Simulation summary

| Formula | Symmetry | Functional | Remark | Result | experimental value |
|---|---|---|---|---|---|
| Rb₂Th₂S₅ | Cmce | r²SCAN+rVV10 | - | maximum phonon frequency 338 1/cm; average phonon frequency 158 1/cm; Debye temperature from the mean phonon frequency 304 K; width of the widest forbidden frequency range between phonon bands 15 1/cm; ZPE 29.4 meV/atom; specific heat c_v at 298 K 0.266 J/g·K | - |
| SiSe | C2 | r²SCAN+rVV10 | has imaginary modes; may be too low, without LO-TO splitting | maximum phonon frequency 522 1/cm | - |
| neodymium niobate | C2/c | r2SCAN meta-GGA | - | maximum phonon frequency 837 1/cm; frequency of the highest longitudinal optical (LO) mode at the Γ point 837 1/cm; average phonon frequency 353 1/cm; Debye temperature from the mean phonon frequency 677 K; width of the widest forbidden frequency range between phonon bands 86 1/cm; ZPE 65.6 meV/atom | - |
| LiLa₂HO₃ | Immm | r2SCAN meta-GGA | - | maximum phonon frequency 1370 1/cm; frequency of the highest longitudinal optical (LO) mode at the Γ point 1365 1/cm; average phonon frequency 388 1/cm; Debye temperature from the mean phonon frequency 744 K; width of the widest forbidden frequency range between phonon bands 298 1/cm; ZPE 72.1 meV/atom | - |
| RbBa₄Sb₃O | I4/mcm | r²SCAN+rVV10 | - | maximum phonon frequency 327 1/cm; frequency of the highest longitudinal optical (LO) mode at the Γ point 325 1/cm; average phonon frequency 106 1/cm; Debye temperature from the mean phonon frequency 203 K; width of the widest forbidden frequency range between phonon bands 99 1/cm; ZPE 19.7 meV/atom | - |
| Sr₂ScMoO₆ | P2₁/c | r²SCAN+U | - | maximum phonon frequency 810 1/cm; average phonon frequency 315 1/cm; Debye temperature from the mean phonon frequency 604 K; width of the widest forbidden frequency range between phonon bands 100 1/cm; ZPE 58.6 meV/atom; specific heat c_v at 298 K 0.487 J/g·K | - |
| YB₂C₂ | P4/mbm | r2SCAN meta-GGA | - | maximum phonon frequency 1339 1/cm; average phonon frequency 593 1/cm; Debye temperature from the mean phonon frequency 1137 K; width of the widest forbidden frequency range between phonon bands 114 1/cm; ZPE 110.3 meV/atom; specific heat c_v at 298 K 0.523 J/g·K | Debye temperature 680 K (polycrystal, calorimetric, T^3 term of the heat capacity) |
| FeAu₃O₆ | C2/m | r²SCAN+U | - | maximum phonon frequency 745 1/cm; average phonon frequency 357 1/cm; Debye temperature from the mean phonon frequency 686 K; width of the widest forbidden frequency range between phonon bands 164 1/cm; ZPE 66.5 meV/atom; specific heat c_v at 298 K 0.254 J/g·K | - |
| BCAO | R3̄ | r²SCAN+U | - | maximum phonon frequency 907 1/cm; average phonon frequency 367 1/cm; Debye temperature from the mean phonon frequency 705 K; width of the widest forbidden frequency range between phonon bands 244 1/cm; ZPE 68.3 meV/atom; specific heat c_v at 298 K 0.458 J/g·K | - |
| copper germanate | P2₁/c | r2SCAN meta-GGA | - | maximum phonon frequency 800 1/cm; frequency of the highest longitudinal optical (LO) mode at the Γ point 800 1/cm; average phonon frequency 391 1/cm; Debye temperature from the mean phonon frequency 750 K; width of the widest forbidden frequency range between phonon bands 36 1/cm; ZPE 72.8 meV/atom | - |
| Ca2LuRuO6 | P21/c | r2SCAN meta-GGA | - | maximum phonon frequency 743 1/cm; average phonon frequency 327 1/cm; Debye temperature from the mean phonon frequency 628 K; width of the widest forbidden frequency range between phonon bands 98 1/cm; ZPE 60.9 meV/atom; specific heat c_v at 298 K 0.439 J/g·K | - |
| Ba2WS5 | I4mm | r²SCAN+rVV10 | - | maximum phonon frequency 541 1/cm; frequency of the highest longitudinal optical (LO) mode at the Γ point 541 1/cm; average phonon frequency 178 1/cm; Debye temperature from the mean phonon frequency 342 K; width of the widest forbidden frequency range between phonon bands 129 1/cm; ZPE 33.2 meV/atom | - |
| TlPuVO₆ | C2 | r2SCAN meta-GGA | - | maximum phonon frequency 944 1/cm; frequency of the highest longitudinal optical (LO) mode at the Γ point 944 1/cm | - |
| RbW₃Cl₉ | P3̄ | r²SCAN+U | - | maximum phonon frequency 334 1/cm; average phonon frequency 174 1/cm; Debye temperature from the mean phonon frequency 333 K; width of the widest forbidden frequency range between phonon bands 94 1/cm; ZPE 32.3 meV/atom; specific heat c_v at 298 K 0.315 J/g·K | - |
| Ba₂PN₃ | P1̄ | r2SCAN meta-GGA | - | maximum phonon frequency 996 1/cm; frequency of the highest longitudinal optical (LO) mode at the Γ point 996 1/cm; average phonon frequency 363 1/cm; Debye temperature from the mean phonon frequency 697 K; width of the widest forbidden frequency range between phonon bands 73 1/cm; ZPE 67.6 meV/atom | - |
| Sr₄GaTaO₈ | Cmmm | r2SCAN meta-GGA | - | maximum phonon frequency 852 1/cm; average phonon frequency 293 1/cm; Debye temperature from the mean phonon frequency 562 K; width of the widest forbidden frequency range between phonon bands 38 1/cm; ZPE 54.5 meV/atom; specific heat c_v at 298 K 0.395 J/g·K | - |
| LiCdBO3 | P-6 | r2SCAN meta-GGA | - | maximum phonon frequency 1359 1/cm; frequency of the highest longitudinal optical (LO) mode at the Γ point 1359 1/cm; average phonon frequency 480 1/cm; Debye temperature from the mean phonon frequency 921 K; width of the widest forbidden frequency range between phonon bands 265 1/cm; ZPE 89.3 meV/atom | - |
| Rb₂PtTe₂ | Immm | r²SCAN+rVV10 | - | maximum phonon frequency 185 1/cm; frequency of the highest longitudinal optical (LO) mode at the Γ point 185 1/cm; average phonon frequency 94 1/cm; Debye temperature from the mean phonon frequency 179 K; width of the widest forbidden frequency range between phonon bands 0 1/cm; ZPE 17.4 meV/atom | - |
| gamma′-gallium selenide | - | r²SCAN+rVV10 | - | maximum phonon frequency 311 1/cm; average phonon frequency 163 1/cm; Debye temperature from the mean phonon frequency 313 K; width of the widest forbidden frequency range between phonon bands 45 1/cm; ZPE 30.4 meV/atom; specific heat c_v at 298 K 0.315 J/g·K | GaSe (hexagonal, P63/mmc): Debye temperature 190 K (at 0 K) |
| K2CuVS4 | Fddd | r²SCAN+rVV10 | - | maximum phonon frequency 503 1/cm; frequency of the highest longitudinal optical (LO) mode at the Γ point 503 1/cm; average phonon frequency 203 1/cm; Debye temperature from the mean phonon frequency 389 K; width of the widest forbidden frequency range between phonon bands 103 1/cm; ZPE 37.7 meV/atom | - |
| MnN₂F₂ | C2/m | r²SCAN+rVV10 | - | maximum phonon frequency 2409 1/cm | - |
| KScSeS | R3m | r2SCAN meta-GGA | - | maximum phonon frequency 342 1/cm; frequency of the highest longitudinal optical (LO) mode at the Γ point 342 1/cm; average phonon frequency 171 1/cm; Debye temperature from the mean phonon frequency 327 K; width of the widest forbidden frequency range between phonon bands 0 1/cm; ZPE 31.7 meV/atom | - |
| melilite-type strontium magnesium disilicate | - | r2SCAN meta-GGA | - | maximum phonon frequency 1076 1/cm; frequency of the highest longitudinal optical (LO) mode at the Γ point 1076 1/cm; average phonon frequency 431 1/cm; Debye temperature from the mean phonon frequency 827 K; width of the widest forbidden frequency range between phonon bands 172 1/cm; ZPE 80.1 meV/atom | - |
| Ba₂Fe₂OS₂F₂ | I4/mmm | r2SCAN meta-GGA | - | maximum phonon frequency 461 1/cm; average phonon frequency 194 1/cm; Debye temperature from the mean phonon frequency 372 K; width of the widest forbidden frequency range between phonon bands 0 1/cm; ZPE 36.1 meV/atom; specific heat c_v at 298 K 0.408 J/g·K | - |
| manganese(IV) carbonate | P2₁/c | r²SCAN+U | - | maximum phonon frequency 1574 1/cm; average phonon frequency 619 1/cm; Debye temperature from the mean phonon frequency 1188 K; width of the widest forbidden frequency range between phonon bands 301 1/cm; ZPE 115.2 meV/atom; specific heat c_v at 298 K 0.729 J/g·K | - |
| Sr₃MgGeN₄ | Pnna | r2SCAN meta-GGA | - | maximum phonon frequency 665 1/cm; frequency of the highest longitudinal optical (LO) mode at the Γ point 665 1/cm; average phonon frequency 303 1/cm; Debye temperature from the mean phonon frequency 581 K; width of the widest forbidden frequency range between phonon bands 7 1/cm; ZPE 56.3 meV/atom | - |
| Y₂VO₄(PO₄) | I4̄m2 | r2SCAN meta-GGA | - | maximum phonon frequency 1104 1/cm; frequency of the highest longitudinal optical (LO) mode at the Γ point 1104 1/cm; average phonon frequency 436 1/cm; Debye temperature from the mean phonon frequency 836 K; width of the widest forbidden frequency range between phonon bands 198 1/cm; ZPE 81.1 meV/atom | - |
| LiInSiO4 | Pnma | r2SCAN meta-GGA | - | maximum phonon frequency 1070 1/cm; frequency of the highest longitudinal optical (LO) mode at the Γ point 1070 1/cm; average phonon frequency 431 1/cm; Debye temperature from the mean phonon frequency 827 K; width of the widest forbidden frequency range between phonon bands 160 1/cm; ZPE 80.2 meV/atom | - |
| ZnCo(PO₄)(OH) | P1̄ | r²SCAN+U | - | maximum phonon frequency 3623 1/cm; frequency of the highest longitudinal optical (LO) mode at the Γ point 3623 1/cm; average phonon frequency 580 1/cm; Debye temperature from the mean phonon frequency 1113 K; width of the widest forbidden frequency range between phonon bands 2433 1/cm; ZPE 107.9 meV/atom | - |
| Ti3VN4 | Pm-3m | r2SCAN meta-GGA | - | maximum phonon frequency 618 1/cm; average phonon frequency 394 1/cm; Debye temperature from the mean phonon frequency 756 K; width of the widest forbidden frequency range between phonon bands 155 1/cm; ZPE 73.3 meV/atom; specific heat c_v at 298 K 0.584 J/g·K | - |
| Li4Al3Si3O12Cl | P-43n | r2SCAN meta-GGA | - | maximum phonon frequency 1052 1/cm; frequency of the highest longitudinal optical (LO) mode at the Γ point 1052 1/cm; average phonon frequency 481 1/cm; Debye temperature from the mean phonon frequency 923 K; width of the widest forbidden frequency range between phonon bands 119 1/cm; ZPE 89.4 meV/atom | - |
| IrSe₂F | C2/m | r2SCAN meta-GGA | - | maximum phonon frequency 404 1/cm; frequency of the highest longitudinal optical (LO) mode at the Γ point 398 1/cm; average phonon frequency 204 1/cm; Debye temperature from the mean phonon frequency 390 K; width of the widest forbidden frequency range between phonon bands 37 1/cm; ZPE 37.8 meV/atom | - |